CaInGaO4 (Cmcm, #63) by r2SCAN meta-GGA → unsigned quadrupole coupling constant (QCC) of In 258 MHz, highest nuclear quadrupole resonance frequency of indium 41.6 MHz, EFG tensor eigenvalue Vzz for Ga 4.73 ×10²¹ V/m², asymmetry parameter η of the Ga EFG tensor 0.16, unsigned quadrupole coupling constant (QCC) of Ga 19.6 MHz, highest nuclear quadrupole resonance frequency of gallium 9.82 MHz
GaAlSb2 (P2/m) by DFT (PBEsol) → formation energy per atom 0.00 eV/atom
GdH2Cl (R-3m, #166) by r²SCAN+rVV10 → exfoliation energy 14.2 meV/Å²
K2MoOCl5 (Pnma) by r²SCAN+U+rVV10 and HSE06 → largest ωLO among the polar modes 1021 1/cm
CuAu2TaTe4 (P-42m, #111), (110)-oriented surface by r2SCAN meta-GGA → surface energy γ 0.43 J m⁻²
YbAgGe (P-62m) by rev-vdW-DF2 → m_spin(Yb) 0.00 μ_B [experimental value: ordered moment 1.62 μB (for Yb, neutron diffraction)]
Nb2SbO7F (Cmmm), electrons by HSE06 + spin-orbit coupling → absolute Seebeck coefficient S(T = 900 K) at doping level N = 1e+18 cm⁻³ -613 μV/K, absolute Seebeck coefficient S(T = 900 K) at doping level N = 1e+19 cm⁻³ -419 μV/K, absolute Seebeck coefficient S(T = 900 K) at doping level N = 1e+20 cm⁻³ -254 μV/K, absolute Seebeck coefficient S(T = 900 K) at doping level N = 1e+21 cm⁻³ -132 μV/K
Ba3Ru2O9 (R-3c) by r2SCAN meta-GGA → atomic volume 14.4 Å^3/atom